DFT results

compound	space group	case	lab value	method	remark	result
Ba3FeSb2O6	P-3m1	(10-10) surface, 15.0 Å film	-	hybrid DFT (HSE06)	not the ground state; doubtful: the cells may be in different spin or electronic states, so their differences needn't come from the stated change	N(E) within ~0.2 eV of EF 0.138 states/eV per atom; spin polarisation in the vicinity of the Fermi level 8.22 %
Ni2AuCu3	P4/mmm	-	-	DFT (PBEsol)	doubtful: the average over energy may be far from the value at the Fermi level itself, and can even change the other way	N(E) within ~0.2 eV of EF 0.694 states/eV per atom
Hf₃IrPdIn₃	P-6	-	-	hybrid DFT (HSE06)	-	N(E) within ~0.2 eV of EF 0.308 states/eV per atom
HfScCu	I4mm	-	-	TM	-	N(E) within ~0.2 eV of EF 1.388 states/eV per atom; average electron speed at the Fermi level 2.140 10⁵ m/s
PdAgZnAl	F-43m	-	-	hybrid DFT (HSE06)	-	N(E) within ~0.2 eV of EF 0.235 states/eV per atom; average electron speed at the Fermi level 14.24 10⁵ m/s; G_Hill 39.16 GPa; Young's modulus (Voigt–Reuss–Hill average) 106.5 GPa; elastic stiffness constant C11 147.9 GPa; elastic stiffness constant C12 116.5 GPa
TaW₂B₆	R-3m	-	-	DFT-LDA	-	N(E) within ~0.2 eV of EF 0.305 states/eV per atom
Pb₂SnZn₂Te₅	R3m	-	-	vdW-DF2	-	N(E) within ~0.2 eV of EF 0.161 states/eV per atom
In4NSb3	R3m	-	-	hybrid DFT (HSE06)	-	N(E) within ~0.2 eV of EF 0.127 states/eV per atom
ordered Sn₀.₂₅Ge₀.₇₅	P3m1	-1% uniaxial deformation along [11-20]	-	r2SCAN+D3(BJ)	-	N(E) within ~0.2 eV of EF 0.047 states/eV per atom
Y₄PdNi₂Zn	R-3m	-	-	BEEF-vdW	-	N(E) within ~0.2 eV of EF 0.765 states/eV per atom
LaYAuPd	F-43m	fixed LaYIrPd cell	-	DFT (r2SCAN)	-	N(E) within ~0.2 eV of EF 0.722 states/eV per atom; average electron speed at the Fermi level 4.880 10⁵ m/s; direction-averaged Drude plasma frequency 5.368 eV; direction-averaged ρλ 10.07 10⁻¹⁶ Ω m²
HfNi₄S₄	I-42m	ε_biax = +1% in the (110) plane, all other strains zero	-	BLYP	-	N(E) within ~0.2 eV of EF 0.903 states/eV per atom
Ni₆ZnIn	P-6m2	treated as non-magnetic	-	WC	-	N(E) within ~0.2 eV of EF 1.632 states/eV per atom
WRh3	P63/mmc	-	-	hybrid DFT (HSE06)	-	N(E) within ~0.2 eV of EF 0.602 states/eV per atom
PdPtNi₄B₂	Amm2	under biaxial strain of -0.8% in the (001) plane	-	r2SCAN+rVV10	-	N(E) within ~0.2 eV of EF 0.619 states/eV per atom; strain energy 1.203 meV per atom; average in-plane stress (tensile positive) -2.319 GPa
W₂HfSi₂C₅	P3m1	fixed W₂TiSi₂C₅ cell	-	SCAN+rVV10	-	N(E) within ~0.2 eV of EF 0.472 states/eV per atom
Rh₃NiGa₂	P-3m1	strained +1.5% in shear between [0001] and [11-20]	-	hybrid DFT (HSE06)	-	N(E) within ~0.2 eV of EF 0.182 states/eV per atom; spin polarisation in the vicinity of the Fermi level -14.99 %; max. atomic spin moment ms 1.383 Bohr magnetons; strain energy 0.852 meV per atom; tangential stress 1.353 GPa
Zr₂Ta₃Cr	R-3m	[1-100] axis strained by +2.4%, remaining dimensions unchanged	-	hybrid DFT (HSE06)	-	N(E) within ~0.2 eV of EF 0.750 states/eV per atom
TiNi₅	Cmmm	-1% uniaxial deformation along [001]	-	DFT-LDA	-	N(E) within ~0.2 eV of EF 0.987 states/eV per atom; strain energy 0.590 meV per atom; uniaxial stress (tension positive) -1.703 GPa
Nb₄Sn₃	I4/mmm	-	-	vdW-DF3-opt2	-	N(E) within ~0.2 eV of EF 0.668 states/eV per atom
Sc₄SeTe₂	R-3m	-	-	DFT (PBEsol)	-	N(E) within ~0.2 eV of EF 1.040 states/eV per atom
LiCo2P2	I4/mmm	on the lattice of MgCo2P2	-	WC	-	N(E) within ~0.2 eV of EF 0.596 states/eV per atom
Nb₆Mo	C2/m	-	-	DFT (r2SCAN)	-	N(E) within ~0.2 eV of EF 1.179 states/eV per atom
Pd₂B	C2/m	-	-	DFT (r2SCAN)	-	N(E) within ~0.2 eV of EF 0.340 states/eV per atom; direction-averaged Drude plasma frequency 5.654 eV; direction-averaged ρλ 10.51 10⁻¹⁶ Ω m²
AuAg	Pm-3m	-	-	HSEsol	-	N(E) within ~0.2 eV of EF 0.236 states/eV per atom; average electron speed at the Fermi level 15.68 10⁵ m/s
Hf₂Zr₂S₅Te₃	Pm	free-standing 2D crystal, 3 ML	-	rVV10	-	N(E) within ~0.2 eV of EF 0.123 states/eV per atom
Ag₅Pt₄Ni	Pmmm	-	-	hybrid DFT (HSE06)	-	N(E) within ~0.2 eV of EF 0.290 states/eV per atom; spin polarisation in the vicinity of the Fermi level -1.61 %; max. atomic spin moment ms 0.968 Bohr magnetons
Cu₅In	P-62m	(10-10) slab, 15.9 Å thick	-	hybrid DFT (HSE06)	-	N(E) within ~0.2 eV of EF 0.247 states/eV per atom
LaPdGa₂Si	Imm2	-	-	DFT (PBEsol)	-	N(E) within ~0.2 eV of EF 0.253 states/eV per atom; G_Hill 47.94 GPa; Young's modulus (Voigt–Reuss–Hill average) 125.0 GPa; Voigt-Reuss-Hill Poisson ratio ν_VRH 0.303; isotropic aggregate VP 4.785 km s⁻¹; speed of sound (shear waves, polycrystal) 2.542 km s⁻¹
AgCu₄Mg₃Zn	Fmm2	-	-	DFT (r2SCAN)	doubtful: the k-mesh, or the interpolation on it, may be too coarse	N(E) within ~0.2 eV of EF 0.275 states/eV per atom
FeB-type TiSi	Pnma	-	Young's modulus 264 GPa (polycrystal, nanoindentation at 50 mN)	DFT (r2SCAN)	-	N(E) within ~0.2 eV of EF 0.276 states/eV per atom; G_Hill 105.5 GPa; Young's modulus (Voigt–Reuss–Hill average) 257.9 GPa; Voigt-Reuss-Hill Poisson ratio ν_VRH 0.223; isotropic aggregate VP 8.320 km s⁻¹; speed of sound (shear waves, polycrystal) 4.968 km s⁻¹
Ti₂CrN₃	I4/mmm	-	-	LAK	-	N(E) within ~0.2 eV of EF 0.447 states/eV per atom; spin polarisation in the vicinity of the Fermi level 1.15 %; max. atomic spin moment ms 2.685 Bohr magnetons